Calculated properties

Calculations on p-type conduction in CaO11Ti5 (Pnma, no. 62) with HSE06 (remark: The holes are so heavy that they may hop rather than move in bands, which the calculation assumes) yield a thermoelectric power (TEP) at 300 K with doping of 1e+18 per cubic centimetre of 742 μV K⁻¹, a thermoelectric power (TEP) at 300 K with doping of 1e+19 per cubic centimetre of 544 μV K⁻¹, a thermoelectric power (TEP) at 300 K with doping of 1e+20 per cubic centimetre of 345 μV K⁻¹ and a thermoelectric power (TEP) at 300 K with doping of 1e+21 per cubic centimetre of 139 μV K⁻¹.
With r²SCAN, we obtain for Au2GaGeLa (P4/nmm, no. 129) an E_form of -0.73 eV atom⁻¹.
With r2SCAN+rVV10, we obtain for LiSbBr6 (C2/m) a shortest Sb–Br bond length of 2.58 Å and a shortest Li–Br bond length of 2.74 Å.
With HSE06, we obtain for the (001) surface of MgAu2F8 (C2/m) (ending in AuF4 over Mg, from the bulk band edges) a valence band maximum below the vacuum level of 9.26 eV.
With r2SCAN+SOC, we obtain for InPtZr6 (Pm-3, no. 200) an electronic DOS in a window of about ±0.2 eV centered on the Fermi energy of 1.074 states/eV per atom.
Calculations on AlAs2Li3Mo2O14 (P-1, no. 2) with r²SCAN yield an E_above_hull of 2 meV per atom, a cohesive energy (E_coh) of 5.06 eV atom⁻¹ and a crystal density of 4.16 g/cm3.
With r²SCAN, we obtain for BaO6PPd (P312, no. 149) a calculated VBM–CBM gap of 0.00 eV.
Calculations on C10H18Al2N2O12 (C2, no. 5) with r2SCAN+rVV10 yield a mean atomic volume of 8.2 A^3/atom. In experiments on it, the volume is 8.45 Å³/atom (210 K, diffraction).